Simulation summary

Compound & Space group & experimental value & Theory & Result \\
\hline
tetragonal NbPdZn$_{2}$ & P4/mmm & - & r²SCAN & unscreened Drude plasma energy 5.35 eV; lowest unscreened intraband plasma energy over electric-field directions 4.85 eV; lowest plasmon energy ħω_pl 16.12 eV; negative of the ratio of the real to the imaginary part of the permittivity at 633 nm 0.46; solar absorptance of an opaque sample 38 %; VLT (10 nm film) 37 % \\
Rh2IrAu & P4/mmm & - & r²SCAN & unscreened Drude plasma energy 6.71 eV; lowest unscreened intraband plasma energy over electric-field directions 5.95 eV; negative of the ratio of the real to the imaginary part of the permittivity at 633 nm 0.87; solar absorptance of an opaque sample 21 %; VLT (10 nm film) 13 %; hyperbolic bandwidth 0.00 eV \\
orthorhombic V$_{3}$Cr$_{3}$Mn$_{2}$ & Pmmm & - & r²SCAN & unscreened Drude plasma energy 4.16 eV; lowest unscreened intraband plasma energy over electric-field directions 3.80 eV; lowest plasmon energy ħω_pl 9.99 eV; solar absorptance of an opaque sample 45 %; VLT (10 nm film) 18 %; hyperbolic bandwidth 0.00 eV \\
Ti4PdCu & P4/mmm & - & r²SCAN & unscreened Drude plasma energy 3.18 eV; lowest unscreened intraband plasma energy over electric-field directions 2.68 eV; lowest plasmon energy ħω_pl 11.88 eV; negative of the ratio of the real to the imaginary part of the permittivity at 633 nm 0.11; solar absorptance of an opaque sample 40 %; VLT (10 nm film) 16 % \\
Sc2PdAl3 & P63/mmc & - & r²SCAN & unscreened Drude plasma energy 2.90 eV; lowest unscreened intraband plasma energy over electric-field directions 2.56 eV; lowest plasmon energy ħω_pl 15.97 eV; negative of the ratio of the real to the imaginary part of the permittivity at 633 nm 0.13; solar absorptance of an opaque sample 43 %; VLT (10 nm film) 27 % \\
rhombohedral MgPd$_{3}$Al$_{3}$ & R$\bar{3}$m & - & r²SCAN & unscreened Drude plasma energy 7.31 eV; lowest unscreened intraband plasma energy over electric-field directions 7.22 eV; lowest plasmon energy ħω_pl 16.09 eV; negative of the ratio of the real to the imaginary part of the permittivity at 633 nm 2.7; solar absorptance of an opaque sample 26 %; VLT (10 nm film) 61 % \\
orthorhombic Ca$_{2}$Pd$_{3}$P$_{3}$ & Immm & - & r²SCAN & unscreened Drude plasma energy 3.12 eV; lowest unscreened intraband plasma energy over electric-field directions 1.98 eV; lowest plasmon energy ħω_pl 15.91 eV; solar absorptance of an opaque sample 53 %; VLT (10 nm film) 42 %; hyperbolic bandwidth 0.00 eV \\
tetragonal BiO$_{2}$ & P4$_{2}$/mnm & - & r²SCAN & unscreened Drude plasma energy 3.64 eV; lowest plasmon energy ħω_pl 1.54 eV; optical transparency window width ΔE above the plasmon 0.76 eV; solar absorptance of an opaque sample 65 %; VLT (10 nm film) 86 %; hyperbolic bandwidth 0.00 eV \\
trigonal InSb$_{4}$Te$_{7}$ & P$\bar{3}$m1 & - & r2SCAN+rVV10 & unscreened Drude plasma energy 1.46 eV; lowest unscreened intraband plasma energy over electric-field directions 0.89 eV; lowest plasmon energy ħω_pl 16.09 eV; interband threshold energy E$_{ib}$ 0.33 eV; solar absorptance of an opaque sample 35 %; VLT (10 nm film) 9 % \\
Sr2HfIrO6 & Fm-3m & - & r²SCAN & unscreened Drude plasma energy 2.14 eV; lowest plasmon energy ħω_pl 1.05 eV; optical transparency window width ΔE above the plasmon 2.17 eV; solar absorptance of an opaque sample 80 %; VLT (10 nm film) 96 %; mean imaginary part of the interband dielectric function from 800 to 2500 nm 0.20 \\
monoclinic Ca$_{3}$Au$_{4}$Zn$_{2}$ & C2/m & - & r²SCAN & unscreened Drude plasma energy 4.93 eV; lowest unscreened intraband plasma energy over electric-field directions 3.95 eV; lowest plasmon energy ħω_pl 10.96 eV; negative of the ratio of the real to the imaginary part of the permittivity at 633 nm 0.64; solar absorptance of an opaque sample 33 %; VLT (10 nm film) 36 % \\
Nb2NiSe4S2 & C2/m & - & r2SCAN+rVV10 & unscreened Drude plasma energy 2.03 eV; lowest unscreened intraband plasma energy over electric-field directions 0.33 eV; lowest plasmon energy ħω_pl 20.79 eV; solar absorptance of an opaque sample 63 %; VLT (10 nm film) 38 %; hyperbolic bandwidth 0.44 eV \\
MgZr5P6 & C2/m & - & r²SCAN & unscreened Drude plasma energy 4.42 eV; lowest unscreened intraband plasma energy over electric-field directions 3.72 eV; lowest plasmon energy ħω_pl 18.45 eV; solar absorptance of an opaque sample 49 %; VLT (10 nm film) 40 %; hyperbolic bandwidth 0.00 eV \\
tetragonal ScRhPtGa & I$\bar{4}$m2 & - & r²SCAN & unscreened Drude plasma energy 5.32 eV; lowest unscreened intraband plasma energy over electric-field directions 2.62 eV; lowest plasmon energy ħω_pl 14.04 eV; solar absorptance of an opaque sample 43 %; VLT (10 nm film) 24 %; hyperbolic bandwidth 0.00 eV \\
orthorhombic Cu$_{2}$AuGa & Pmmn & - & r²SCAN & unscreened Drude plasma energy 7.72 eV; lowest unscreened intraband plasma energy over electric-field directions 6.95 eV; lowest plasmon energy ħω_pl 14.28 eV; negative of the ratio of the real to the imaginary part of the permittivity at 633 nm 1.3; solar absorptance of an opaque sample 25 %; VLT (10 nm film) 38 % \\
millerite (NiS) & R3m & - & r²SCAN & unscreened Drude plasma energy 3.02 eV; lowest unscreened intraband plasma energy over electric-field directions 1.34 eV; lowest plasmon energy ħω_pl 3.58 eV; optical transparency window width ΔE above the plasmon 0.00 eV; negative of the ratio of the real to the imaginary part of the permittivity at 633 nm 0.14; solar absorptance of an opaque sample 43 % \\
orthorhombic Y$_{2}$IrAuGa$_{4}$ & Amm2 & - & r²SCAN & unscreened Drude plasma energy 3.92 eV; lowest unscreened intraband plasma energy over electric-field directions 3.07 eV; lowest plasmon energy ħω_pl 14.36 eV; solar absorptance of an opaque sample 46 %; VLT (10 nm film) 23 %; hyperbolic bandwidth 0.00 eV \\
tetragonal Sr$_{2}$Pd$_{4}$AgBi$_{3}$ & P$\bar{4}$m2 & - & r2SCAN+rVV10 & unscreened Drude plasma energy 4.01 eV; lowest unscreened intraband plasma energy over electric-field directions 2.80 eV; lowest plasmon energy ħω_pl 10.96 eV; negative of the ratio of the real to the imaginary part of the permittivity at 633 nm 0.26; solar absorptance of an opaque sample 45 %; VLT (10 nm film) 41 % \\
Ca3Pt8Ga & R3m & - & r²SCAN & unscreened Drude plasma energy 3.83 eV; lowest unscreened intraband plasma energy over electric-field directions 3.64 eV; solar absorptance of an opaque sample 40 %; VLT (10 nm film) 21 %; hyperbolic bandwidth 0.00 eV; mean imaginary part of the interband dielectric function from 800 to 2500 nm 36 \\
hexagonal TaReSi & P$\bar{6}$2m & - & r²SCAN & unscreened Drude plasma energy 2.96 eV; lowest unscreened intraband plasma energy over electric-field directions 2.33 eV; solar absorptance of an opaque sample 46 %; VLT (10 nm film) 16 %; mean imaginary part of the interband dielectric function from 800 to 2500 nm 32 \\
trigonal Zr$_{4}$Ga$_{2}$CN & P$\bar{3}$m1 & - & r²SCAN & unscreened Drude plasma energy 3.54 eV; lowest unscreened intraband plasma energy over electric-field directions 2.79 eV; lowest plasmon energy ħω_pl 15.72 eV; solar absorptance of an opaque sample 46 %; VLT (10 nm film) 22 %; hyperbolic bandwidth 0.00 eV \\
orthorhombic Ti & Fmmm & Ti (P63/mmc): plasma energy = 2.52 eV (Drude fit by eye to infrared optical constants) & r²SCAN & unscreened Drude plasma energy 4.78 eV; lowest unscreened intraband plasma energy over electric-field directions 4.41 eV; lowest plasmon energy ħω_pl 8.77 eV; negative of the ratio of the real to the imaginary part of the permittivity at 633 nm 0.10; solar absorptance of an opaque sample 42 %; VLT (10 nm film) 34 % \\
hexagonal NdPtIn & P$\bar{6}$2m & - & r²SCAN & unscreened Drude plasma energy 3.60 eV; lowest unscreened intraband plasma energy over electric-field directions 3.08 eV; lowest plasmon energy ħω_pl 13.56 eV; solar absorptance of an opaque sample 45 %; VLT (10 nm film) 24 %; hyperbolic bandwidth 0.00 eV \\
tetragonal Mg$_{5}$CuAg$_{4}$ & P4/mmm & - & r²SCAN & unscreened Drude plasma energy 8.35 eV; lowest unscreened intraband plasma energy over electric-field directions 8.17 eV; lowest plasmon energy ħω_pl 8.55 eV; negative of the ratio of the real to the imaginary part of the permittivity at 633 nm 0.62; solar absorptance of an opaque sample 18 %; VLT (10 nm film) 20 % \\